Calculated properties

C8H14Cl4CuN4S2 (P-1, no. 2) was studied in r2SCAN+rVV10, where its magnetic moment equals 0.03 μB per atom. Within r2SCAN+rVV10 with HSE06 band edges, a Pd-site vacancy in Pd(NO3)2 (P2_1/c, no. 14) (μ_i fixed by the host's decomposition phases) is found to have a formation energy with Fermi level in mid gap of 1.14 eV. Within r2SCAN+rVV10, PAt3O4 (P2/c) is found to have a formation energy of -1.13 eV per atom. ZnGa2Te3Se (P1, no. 1) was studied in r2SCAN meta-GGA (remark: signs depend on the cell's orientation), where its second-harmonic coefficient (d12) equals -5.58 pm/V, its second-harmonic coefficient (d31) equals 4.75 pm/V, its second-harmonic coefficient (d23) equals -4.64 pm/V and its second-harmonic coefficient (d33) equals -0.07 pm/V. YbZnGaAl2 (I4mm, no. 107) was studied in r2SCAN meta-GGA, where its interband ε2 (3 eV) equals 22 and its interband ε2 (5 eV) equals 5.8. A Sn-site vacancy in Ag2MgSnS4 (P-42m, no. 111) was studied in r2SCAN with HSE06 band edges (remark: further charges may be stable), where its transition level above valence band (+2/+1) equals 0.67 eV, its transition level below conduction band (+2/+1) equals 0.92 eV, its transition level above valence band (+1/0) equals 0.91 eV, its transition level below conduction band (+1/0) equals 0.68 eV, its transition level above valence band (0/-2) equals 1.55 eV and its transition level below conduction band (0/-2) equals 0.05 eV. Within HSE06+D3(BJ), CuSiO3 (Pmma, no. 51) (+3% strain applied along the [010] axis) (remark: not the ground state; without LO-TO splitting) is found to have a highest zone-center phonon of 1119 cm⁻¹. Within r2SCAN meta-GGA, Ti2Pt3Zn (C2/m, no. 12) is found to have a plasma frequency of 2.41 eV, a rms Fermi velocity of 2.92 ×10⁵ m/s, a resistivity times mean free path of 27.5 ×10⁻¹⁶ Ω m², a lowest plasma frequency of 2.11 eV, a highest plasma frequency of 2.81 eV and a resistivity times mean free path along best axis of 18.5 ×10⁻¹⁶ Ω m². Within r2SCAN+rVV10, Sb2S3 (P-1) is found to have a bulk over shear modulus of 1.94, a longitudinal sound speed of 2.51 km/s, a transverse sound speed of 1.39 km/s, a mean sound speed of 1.55 km/s, a Debye temperature of 152 K and a minimum lattice thermal conductivity of 0.32 W/(m K). In experiments on Sb2S3 (phase not stated), the Debye temperature is 310 K (80 K). Within r2SCAN meta-GGA, CoPt5Cu4 (P4/mmm, no. 123) is found to have a bulk modulus of 215 GPa. Within rMS-RPBEl, ZrVP (P-62m, no. 189) (with the lattice vectors of ZrMoP) is found to have a density of states within about 0.2 eV of the Fermi level of 0.362 states/eV per atom, a spin polarisation near the Fermi level of -37.56 % and a largest spin moment on one atom of 1.416 μB. SrPS4 (P-1, no. 2) was studied in HSE06 hybrid DFT, where its electronic permittivity equals 4.37, its refractive index equals 2.09, its birefringence equals 0.179, its reflectance below the gap equals 0.124 and its electronic polarisability equals 18.8 Å³ per formula unit. Hf5CuSn3 (P6_3/mcm, no. 193) was studied in r2SCAN meta-GGA, where its interband ε2 (0.5 eV) equals 67, its interband ε2 (0.75 eV) equals 28, its interband ε2 (1 eV) equals 20, its interband ε2 (1.25 eV) equals 26, its interband ε2 (1.5 eV) equals 19 and its interband ε2 (2 eV) equals 15. Zr2Se (P6_3/mmc, no. 194) (ε_biax = +1% in the (11-20) plane) was studied in TPSS, where its density of states within about 0.2 eV of the Fermi level equals 0.538 states/eV per atom. Within r2SCAN+rVV10, C13H8AgF3N4O3S2 (P-1) is found to have an electrons per atom (filled shells, F 2p) of 5.1 and a band centre from the valence band top (filled shells, F 2p) of -6.55 eV. BaPd3Si (Imma, no. 74) was studied in r2SCAN meta-GGA, where its bulk modulus equals 94 GPa. Cs2AsBr5 (I4mm) was studied in HSE06 hybrid DFT, where its computed least direct gap equals 3.59 eV and its computed band gap with spin-orbit coupling equals 3.31 eV. Within HSE06 hybrid DFT, cubic antiperovskite Ca3GeO (-0.75% strain applied along the [001] axis) is found to have a computed band gap of 0.43 eV. Measurements on Ca3GeO (Imma) find an optical gap of 0.8 eV (from a Tauc plot for a direct gap, at room temperature, by diffuse reflectance, on a pressed powder). Ga3Sn (Fm-3m, no. 225) was studied in r2SCAN meta-GGA, where its interband ε2 (3 eV) equals 4.3 and its interband ε2 (5 eV) equals 0.87. Cd5HgSe4Te2 (P3m1) was studied in DFT (PBEsol) (remark: without LO-TO splitting), where its highest zone-center phonon equals 191 cm⁻¹. Within HSE06 hybrid DFT, CuGeF6 (P-1) (-1.5% biaxial strain in the (001) plane, other dimensions held) (remark: without LO-TO splitting) is found to have a highest zone-center phonon of 675 cm⁻¹. Y3Zr2N4 (P-3m1, no. 164) was studied in r2SCAN+rVV10, where its permittivity at 633 nm (ε1) equals -4.5 and its permittivity at 633 nm (ε2) equals 9.8. SiGe3O8 (P1, no. 1) was studied in DFT (PBEsol), where its mean electronic relative permittivity equals 2.646 and its long-wavelength refractive index (mean over directions) equals 1.627. RuCo4Ni (Amm2) was studied in r2SCAN meta-GGA, where its magnetic moment equals 1.36 μB per atom.